perovskite VNaF3 | r2SCAN+U+rVV10 | maximal altermagnetic spin-splitting energy: 0.01 eV | average altermagnetic spin splitting: 0.001 eV | energy of the lowest non-altermagnetic order relative to the lowest altermagnetic order: 0.2 meV per magnetic atom
WHfN in P3m1, No. 156 | DFT-PBEsol | bulk modulus B: 263 GPa
ZrTa2C3 in P-3m1 | DFT-PBEsol | volume per atom: 11.5 Å3/atom
AlAgNi in I4mm, No. 107 | BLYP | volume per atom: 15.2 Å3/atom
Sc5Cl8 in C2/m, No. 12, isolated sheet, number of layers: 2 | PBE+D3(BJ) | cleavage energy: 0.32 J m-2
PbICl in Pnma, No. 62 | r2SCAN, of the electrons alone, at long wavelengths | double refraction: 0.097 | refraction index: 2.578
ScGeSbO6 in P321, No. 150 | DFT-r2SCAN | volume per atom: 10.9 Å3/atom
InCuGeO4 in R3m, No. 160 | DFT-r2SCAN | volume per atom: 12.8 Å3/atom
Pd2CaP2 in I4/mmm, No. 139 | DFT-PBEsol | length of lattice vector a: 4.114 Å | c: 9.613 Å | crystallographic density D_x: 6.426 g cm⁻³ | mean nearest-neighbor separation: 2.468 Å [measured: a = 4.145 Å (ThCr2Si2 type, X-ray powder diffraction)]
BaSb2O6 in P-31m, No. 162 | r2SCAN+rVV10 | volume per atom: 15.6 Å3/atom [measured: volume 15.59 Å³/atom (294 K, diffraction)]
PtSeTe in P3m1, No. 156, isolated sheet, number of layers: 2 | PBE+D3(BJ) | cleavage energy: 0.90 J m-2
AlIn3As2P2 in Pmc2_1, No. 26 | DFT-HSE06 | calculated E_g: 1.54 eV
Sn3MgLi2 in P-3m1, No. 164 | r2SCAN, from the optical spectrum | intraband plasma energy ħω_p: 9.36 eV
Bi2RuZr6 in P-62m, No. 189 | DFT-PBEsol | intrinsic (phonon-limited) resistivity along the easy transport direction at 300 K: 63.12 micro-ohm cm | electrical resistivity anisotropy ratio (max/min): 3.65 | phonon-limited electrical resistivity at 77 K from the Ziman formula: 24.03 micro-ohm cm | phonon-limited TCR at 300 K: 0.35 % per K | Drude relaxation time at 300 K: 4.5 fs | DFT-PBEsol intraband plasma frequency: 2.98 eV
Tl2CdPd3 in P6/mmm, No. 191 | DFT-PBEsol | intrinsic (phonon-limited) resistivity along the easy transport direction at 300 K: 5.85 micro-ohm cm | electrical resistivity anisotropy ratio (max/min): 4.07 | resistivity of a square wire of width 8 nm at 300 K: 13.9 micro-ohm cm
MgS in Fm-3m, No. 225, using the MgSe cell parameters | DFT-PBEsol | calculated E_g^dir: 2.628 eV
In5P3Sb2 in I-4m2, No. 119 | DFT-PBEsol | calculated E_g: 0.00 eV
OsUBaO7 in Cmcm, No. 63 | r2SCAN+rVV10 | bulk modulus B: 69 GPa
Nb2TaC3 in P-3m1 | DFT-PBE (remark: doubtful: it includes the strain energy of another functional's geometry) | E_form: -0.65 eV atom⁻¹
NiSi4 in R-3m, No. 166 | DFT-r2SCAN | crystallographic density D_x: 3.68 g cm⁻³ | energy relative to the most stable decomposition products: 103 meV/atom | cohesive energy E_c: 4.77 eV atom⁻¹ | DOS at the Fermi level: 0.30 per eV per atom
CaSb2O6 in P6_3/mcm, No. 193 | DFT-r2SCAN | E_form: -2.05 eV atom⁻¹
Sn2PO4Cl in Ama2, No. 40 | r2SCAN+rVV10 | E_form: -1.89 eV atom⁻¹
Al9Au in Cmcm, No. 63 | PBEsol, quasi-harmonic to first order | direction-averaged linear CTE at 300 K from PBEsol: 17.5 ppm/K | average α_L (PBEsol, 300–1000 K): 18.7 ppm/K | PBEsol Grüneisen parameter γ at 300 K: 1.98 | (∂P/∂T)_V at 300 K from PBEsol: 4.47 MPa/K
O3-CoNaO2, biaxial ε_∥ = +1%, (0001) plane | DFT-PBE (remark: doubtful) | reciprocal of the direction-averaged inverse hole effective mass: 3.695 m0